Simulation summary

SbTe2 (space group P-3m1), wavelength: 250, thickness: 10; PBEsol, for the best-conducting or the mean polarisation; first plasmon energy E_p (best-conducting or mean polarisation): 5.23 eV
O3-NaCoO₂, external pressure of 5 GPa; GGA-PBEsol; (V − V_0)/V_0: -3.053 %
YSb (space group P63/mmc); r²SCAN+rVV10; E_form: -1.4 eV per atom; vs measured: YSb (Fm-3m): formation enthalpy -249.3 kJ/mol, or -1.292 eV/atom (powder, high-temperature direct synthesis calorimetry)
trigonal Al₃N₂P (space group P3m1); GGA-PBEsol; a: 3.292 Å; c-axis lattice parameter: 8.429 Å; density: 2.938 g/cm³; mean nearest-neighbour distance: 1.968 Å